Calculated properties

| crystal | space group | system | theory | result | expt. |
|---|---|---|---|---|---|
| rhombohedral palladium thallium lead sulfide (Pd3TlPbS2) | R-3m | - | DFT-r2SCAN | ρ 9.16 g/cc; ΔE vs. competing phases 17 meV per atom; cohesive energy 3.74 eV/atom; density of states at the Fermi level 0.61 per eV per atom | - |
| hexagonal BN (boron nitride) | P-6m2 | free-standing 2D crystal, 1 ML | rev-vdW-DF2 | cleavage energy 0.35 J m-2 | - |
| monoclinic lithium iron aluminum oxide (Li2FeAlO4) | P2/m | - | PET-OMat | thermal pressure coefficient at 300 K from a machine-learning potential 4.96 MPa/K | - |
| cubic zinc mercury sulfide (Zn3HgS4) | P-43m | - | DFT-PBEsol | transverse sound velocity v_t of the polycrystalline aggregate 2.281 km s⁻¹; Θ_D (elastic) 278.1 K | - |
| hexagonal delafossite ScCuO2 | - | - | DFT-PBEsol | mean atomic volume 12.6 Å³/atom | volume 12.77 Å³/atom (50 K, diffraction) |
| tetragonal lanthanum nickel silicide (La3Ni4Si4) | I4/mmm | - | r2SCAN+rVV10 | ρ 6.39 g/cc; ΔE vs. competing phases 29 meV per atom; cohesive energy 5.43 eV/atom; density of states at the Fermi level 0.77 per eV per atom | - |
| galena (lead monosulfide) | Fm-3m | - | PET-OMAD-S (machine-learned potential) | Hill-averaged shear modulus G_H 25.23 GPa; Young's modulus (Voigt–Reuss–Hill average) 65.36 GPa; elastic tensor component C11 136.2 GPa; elastic tensor component C12 11.69 GPa; elastic tensor component C44 12.34 GPa; highest Γ-point phonon frequency of the simulation cell 105.6 cm-1 | shear modulus 31.9 GPa (galena, single crystal, 298 K), Young's modulus 70.4 GPa (ultrasonic pulse echo), C11 126.1 GPa (rock salt, 300 K), C12 29.8 GPa (galena, single crystal, 298 K), C44 25 GPa (galena, single crystal, 298 K) |
| hexagonal intermetallic Rh3InPb2 | P6/mmm | - | r2SCAN+rVV10 | mean atomic volume 20.2 Å³/atom | - |
| orthorhombic calcium magnesium phosphide (Ca2MgP2) | Cmc21 | - | DFT-HSE06 | calculated electronic band gap 2.09 eV | - |
| cubic intermetallic LiPd3 | Pm-3m | - | DFT-PBEsol | ρ 9.75 g/cc; density of states at the Fermi level 1.01 per eV per atom | - |
| trigonal GaSbSe | P3m1 | - | r2SCAN+rVV10 | net magnetization 0.00 μB/atom | - |
| monoclinic cesium cobalt vanadium sulfide (CsCo2VS6) | Cm | - | DFT-HSE06 | calculated lowest direct bandgap 1.14 eV | - |